DFT results

DFT-r2SCAN predicts that Pd2LaSi (No. 62) has a real part of the dielectric constant at a wavelength of 633 nm of 0.58 and an imaginary part of the dielectric constant at a wavelength of 633 nm of 20. DFT-r2SCAN predicts that the (1 0 0) surface plane of clathrate-I Si (outermost layer 6 Si, subsurface 2 Si, from the bulk band edges) has an E_vac − E_CBM of 4.19 eV. As measured, Si (Fd-3m) has a surface electron affinity of 3.83 eV ((100) face, angle-resolved UPS). r2SCAN+U predicts that Sr4FeSnO8 (P4/mmm) has an Im ε_inter at ħω = 3 eV of 2.7 and an Im ε_inter at ħω = 5 eV of 0.74. PET-OMat-S+D3(BJ) (machine-learned potential) predicts that fluorite-type BaBr2 (No. 225) has a volume of 38.0 Å³ per atom. Experiment gives BaBr2 (Pnma) a volume of 33.90 Å³/atom (diffraction). OFR2 predicts that the V(Ga)^{0} defect (next to 6 Ga, 3 Nb and 3 Zr) in Ga2NbZr3C2 (No. 156) (32-atom host supercell, chemical potentials taken from the elemental phases) (remark: doubtful: it includes the strain energy of another functional's geometry) has a formation enthalpy of 2.84 eV. r2SCAN+rVV10 with HSE06 band edges predicts that the Nb(Mo) defect in MoW2Se2S4 (No. 187) has a (0/−1) level relative to the valence band maximum of 0.11 eV and a (0/−1) level's depth below the conduction band minimum of 1.37 eV. r2SCAN+rVV10 gives SrPS4 (No. 2) a single-crystal elastic constant C11 of 37.0 GPa, a single-crystal elastic constant C12 of 18.0 GPa, a single-crystal elastic constant C13 of 20.5 GPa, a single-crystal elastic constant C22 of 45.0 GPa, a single-crystal elastic constant C23 of 16.5 GPa and a single-crystal elastic constant C33 of 53.6 GPa. DFT-r2SCAN predicts that GaIn4Zn (No. 97) has a volume of 23.0 Å³ per atom. r2SCAN+U gives NiCu2F5 (No. 63) a magnetic moment per atom of 0.38 μB per atom. DFT-r2SCAN gives GaZnCa (No. 187) a ⟨V_Bader⟩(Ca) of 14.1 Å3, a ⟨V_Bader⟩(Zn) of 22.9 Å3 and a ⟨V_Bader⟩(Ga) of 26.4 Å3. DFT-r2SCAN gives Au2Ir4B3 (No. 38) an unscreened intraband plasma energy of 5.30 eV, a lowest principal unscreened plasma frequency of 2.73 eV, an energy of the lowest-lying plasmon of 23.72 eV, a solar energy absorption of an opaque layer of 41 %, a T_lum (film thickness 10 nm) of 24 % and an energy width ΔE of the hyperbolic window of 0.00 eV. r2SCAN+D3(BJ)-ATM predicts that Pd3AgCa8 (No. 89) has a near-Fermi-level density of states (DOS, window half-width ≈ 0.4 eV) of 0.590 states/eV per atom. DFT-r2SCAN predicts that Cu8ZnIn3 (R3m) has a (ρλ)_max (worst transport axis) of 10.1 ×10⁻¹⁶ Ω m². DFT-r2SCAN gives PaLaO4 (No. 141) a density of 8.56 g/cm³, a signed distance to the hull of all other phases (positive above) of 36 meV per atom and a cohesive energy of the solid of 7.56 eV/atom. r2SCAN+rVV10 predicts that C8H4Br2O2 (C2/c) has a mh* (∥ b) of 2.1 m_0, a hole effective mass at 10° from the c axis of 4.3 m_0 and a hole effective mass at 10° from the a* axis of 12 m_0. r2SCAN+D3(BJ) gives alpha-CF4 (C2/c) (at 2 GPa) a volume of 10.9 Å³ per atom. In experiments on CF4 (C2/c) at ambient pressure, the volume is 13.32 Å³/atom (diffraction). DFT-HSE06 gives cubic antiperovskite K3OI a calculated minimum direct band gap of 2.30 eV. DFT-r2SCAN gives TcTeS (No. 216) an Im ε_inter at ħω = 3 eV of 17 and an Im ε_inter at ħω = 5 eV of 8.4. DFT (LDA) gives Zn3BeSe4 (I-42m) a shear modulus G of 36 GPa and a Young modulus of 93 GPa. r2SCAN+rVV10 with HSE06 band edges gives the N(P) defect in Sr3P4 (No. 43) (16b site (0.09, 0.17, 0.99)) a luminescence band width at 300 K for capture of an electron by the defect with charge +1 of 0.36 eV. mTASK predicts that the (010) surface of imiterite (Ag2HgS2) (P21/c) (7.9 Å film) has a surface IP of 5.18 eV. DFT-r2SCAN predicts that RhMgF6 (No. 149) has a me* (∥ ab) of 24 m_0. r2SCAN+rVV10 predicts that amorphous In2O3-SnO2-ZrO2 (molar ratio 49.3:34.3:16.4) (remark: a learned potential made the glass) has a specific heat capacity in the harmonic approximation at 100 K of 0.164 kJ/(kg K), a specific heat capacity in the harmonic approximation at 150 K of 0.241 kJ/(kg K), a specific heat capacity in the harmonic approximation at 200 K of 0.299 kJ/(kg K), a specific heat capacity in the harmonic approximation at 250 K of 0.342 kJ/(kg K), a specific heat capacity in the harmonic approximation at 300 K of 0.372 kJ/(kg K) and a specific heat capacity in the harmonic approximation at 400 K of 0.410 kJ/(kg K). r2SCAN+rVV10 predicts that C20H10Br2N2 (No. 15) has a CBM effective mass of 3.30 m_0.